Co2 Ge2 U1 (I4/mmm) | r²SCAN (remark: doubtful) | cell volume per atom 16.0 Å³ per atom [experiment: volume = 15.81 Å³/atom (diffraction)]
Cl6 K1 Mg1 Np1 (P-31c) | HSE06 | calculated smallest valence-to-conduction band separation at the same k-point 3.98 eV
Hg1 P2 (Pna2_1) | r²SCAN (remark: signs depend on the cell's orientation) | EO coefficient r23 -1.44 pm/V | EO coefficient r51 -1.12 pm/V | EO coefficient r13 -1.08 pm/V | EO coefficient r33 0.98 pm/V | EO coefficient r42 -0.46 pm/V
Y3InSe6 (Cmc21), (021) surface | r²SCAN+rVV10 | specific surface energy 0.67 J m-2